We ran r2SCAN+rVV10 on LuO(IO3) [Pca21] and found that its atomic volume is 13.4 Å3/atom. We ran DFT-r2SCAN on Ta2CN [P-6m2] and found that its crystal density is 14.52 g/cm3, its decomposition energy ΔE_d (compound minus competing phases) is 199 meV/atom, its cohesive energy (E_coh) is 7.86 eV per atom and its density of states at the Fermi level is 0.49 per eV per atom. We ran DFT-r2SCAN on Sr2Rh5B2 [R-3m] and found that its reflectivity for light of wavelength 450 nm is 41 %, its reflectivity for light of wavelength 550 nm is 50 %, its reflectivity for light of wavelength 633 nm is 54 % and its reflectivity for light of wavelength 650 nm is 55 %. We ran DFT-r2SCAN on the Bi_{Sb} defect in Ni2AuInSb [P3m1] (1/6 substitution) and found that its density of states N(E) averaged over approximately E_F ± 0.4 eV is 0.423 states/eV per atom. We ran DFT-r2SCAN on LaBe2Ge2 [I4/mmm] and found that its crystal density is 5.85 g/cm3, its decomposition energy ΔE_d (compound minus competing phases) is 53 meV/atom, its cohesive energy (E_coh) is 4.27 eV per atom and its density of states at the Fermi level is 0.38 per eV per atom. We ran r2SCAN+rVV10 on strontium hydride iodide [P4/nmm] (evaluated at temperature T = 300 K) and found that its median mean free path of heat-carrying phonons is 12 nm, its κ-weighted median phonon speed is 1.7 km/s and its median lifetime of the phonons responsible for heat conduction is 7.3 ps. We ran r2SCAN+rVV10 on cubic Cs3Sb [Fm-3m] (remark: without LO-TO splitting) and found that its highest phonon wavenumber at q = 0 (without LO–TO splitting) is 77 cm⁻¹. We ran r2SCAN+rVV10 on La6P2TeS3 [C2/m] and found that its (ρλ)_max (worst transport axis) is 30.2 ×10⁻¹⁶ Ω m². We ran DFT-r2SCAN on ordered Cs1.5Rb0.5AgBi [Pm] and found that its softest optical mode frequency at q = 0 (negative if unstable) is 23.83 cm⁻¹. We ran r2SCAN+rVV10 with HSE06 band edges on the Mn_{Mg} defect in LiMg2InSe4 [Pmn21] and found that its zero-phonon line for electron capture in charge state +1 is 2.76 eV, its relaxation energy for electron capture in charge state +1 is 0.34 eV, its mean energy of the phonons coupled to electron capture by a center of charge +1 is 27 meV and its vertical emission energy for radiative electron capture by the +1 state is 2.42 eV. We ran r2SCAN+rVV10 on rhombohedral Bi2Te3(0001)/tetragonal Ga2AsP(100) [zincblende (110)] and found that its separation work is 0.31 J m-2 and its minimum interfacial distance is 3.02 angstrom. When Cd2SnCl8 [I-42m] is calculated with DFT-HSE06, the calculated min. direct gap is 4.43 eV, the calculated electronic band gap E_g with SOC included is 4.39 eV and the calculated smallest same-k valence-to-conduction gap with SOC is 4.39 eV. We ran r2SCAN+rVV10 shifted to the HSE06 gap on CaReO4I [C2/m] and found that its direct absorption onset at α = 1 μm⁻¹ is 2.79 eV, its calculated optical absorption onset relative to E_g is 0.12 eV, its direct absorption onset at α = 10 μm⁻¹ is 3.14 eV, its α_dir(589 nm) is 0.00 per μm and its maximum theoretical PV efficiency for a 0.5-micrometer-thick absorber (direct absorption only) is 6.8 %. We ran SevenNet-l3i5+D3(BJ) (machine-learned potential) on antiperovskite Ca3SnO [Pm-3m] and found that its atomic volume is 22.0 Å3/atom. In the lab, it shows a volume of 22.59 Å³/atom (diffraction). When LiSmP4O12 [C2/c] (evaluated at temperature T = 600 K) is calculated with DFT-r2SCAN, the median mean free path of heat-carrying phonons is 14 nm, the κ-weighted median phonon speed is 2.9 km/s and the median lifetime of the phonons responsible for heat conduction is 4.2 ps. We ran r2SCAN with HSE06 band edges on the V_{S} defect in BaAl4S7 [Pmn21] (2a position with (x, y, z) = (0, 0.86, 0.52)) (remark: further charges may be stable) and found that its zero-phonon line for electron capture in charge state +2 is 2.14 eV, its relaxation energy for electron capture in charge state +2 is 1.37 eV, its mean energy of the phonons coupled to electron capture by a center of charge +2 is 13 meV, its lower bound to the Huang-Rhys S factor for electron capture at a centre in charge state +2 is 103.5, its classical energy barrier to non-radiative electron capture by the defect in charge state +2 is 0.11 eV and its vertical emission energy for radiative electron capture by the +2 state is 0.77 eV. We ran DFT-r2SCAN on Zr2Ti2Co [C2/m] and found that its unscreened Drude plasma energy is 2.66 eV, its lowest of the three principal unscreened plasma energies is 1.82 eV, its lowest volume plasmon energy E_p is 16.39 eV, its plasmonic figure of merit −ε′/ε″ at 633 nm is 0.09, its solar absorptance of an opaque sample is 39 % and its T_lum (film thickness 10 nm) is 19 %. When Cs2CrOBr5 [I4mm] is calculated with DFT-r2SCAN, the ΔH_f is -1.53 eV per atom. We ran Stillinger-Weber (force field) on ordered Cd0.5Hg0.5S [R3m] (under an applied pressure of 6 GPa) and found that its softest optical mode frequency at q = 0 (negative if unstable) is 45.07 cm⁻¹. When La6In2N [Fm-3m] is calculated with DFT-r2SCAN, the G is 29.1 GPa, the modulus of elasticity in tension is 71.0 GPa, the Poisson's ratio ν is 0.22, the crystal density is 6.54 g/cm3, the B is 42.1 GPa and the universal elastic anisotropy (A_U) is 0.00. When cobalt metastannate [R-3] (evaluated at temperature T = 300 K) is calculated with r2SCAN+U, the κ_L is 11 W/m·K, the monoisotopic lattice thermal conductivity is 11 W/m·K, the κ_lat (grain size 100 nm) is 6.0 W/m·K, the lattice thermal diffusivity α_L is 4.0 mm²/s, the ρc_v is 2.81 MJ/(m³ K) and the heat-capacity-weighted anharmonic linewidth-to-frequency ratio in percent is 1.6. We ran DFT-HSE06 on the Al_{Si}-Mg_{Si} associate in 4H-silicon carbide [P63mc] and found that its total magnetic moment in charge state -2 is 1 μ_B and its total magnetic moment in charge state -3 is 0 μ_B. When In2Te2S [I41md] is calculated with r2SCAN + spin-orbit coupling, the ratio of a-axis electrical conductivity to relaxation time at 900 K without doping is 0.0016 ×10¹⁸ per Ω m s and the σ_c/τ (undoped, 900 K) is 0.00046 ×10¹⁸ per Ω m s. When Ba2LaIrO6 [Fm-3m] is calculated with DFT-r2SCAN, the d(log moment)/d(log volume) is 0.07 and the B is 138 GPa. We ran r2SCAN with HSE06 band edges on the Cl_{S} defect in RhSbS3 [Pnma] (4c site at fractional coordinates (0.17, 0.25, 0.49), growth optimized for forming this defect) and found that its formation energy for E_F in the middle of the band gap is 0.67 eV. When NH4VBr3 [P63] is calculated with DFT-HSE06, the magnitude of the largest V magnetic moment within atomic spheres is 2.54 μ_B. We ran r2SCAN+U on Rb2CaMnF6 [Fm-3m] and found that its average Bader charge of Rb is 0.90 e, its average Bader charge of Ca is 1.66 e, its average Bader charge of Mn is 1.64 e and its average Bader charge of F is -0.85 e. When NaAcOBr2 [P4/nmm] is calculated with r2SCAN+rVV10, the m_e* (∥ ab) is 0.45 m_e. When Rb2MgHg2Se4 [C2/m] is calculated with r2SCAN+rVV10, the 4p-projected electron count per Rb site in the occupied bands is 6.0, the VBM-referenced center of mass of the occupied Rb 4p partial DOS is -10.86 eV, the 5d-projected electron count per Hg site in the occupied bands is 10, the VBM-referenced center of mass of the occupied Hg 5d partial DOS is -6.59 eV, the 4p-projected electron count per Se site in the occupied bands is 5.1 and the VBM-referenced center of mass of the occupied Se 4p partial DOS is -1.85 eV. We ran r2SCAN+rVV10 on Ag4HgCl7 [P-1] and found that its elastic modulus c11 is 53.1 GPa, its elastic modulus c12 is 29.1 GPa, its elastic modulus c13 is 23.8 GPa, its elastic modulus c22 is 45.9 GPa, its elastic modulus c23 is 25.9 GPa and its elastic modulus c33 is 39.9 GPa. We ran r2SCAN+U on LiSr3FeO6 [R-3c] and found that its valence-band separation E_v1 − E_v2 within the VBM spin channel is 0.00 eV. When Nb2RuPtSn2 [I-42d] (at 300 K) is calculated with DFT-r2SCAN, the frequency ω at which the normalized cumulative κ_L of 100 nm grains reaches 50% is 71 cm⁻¹ and the frequency ω at which the normalized cumulative κ_L of 100 nm grains reaches 90% is 175 cm⁻¹.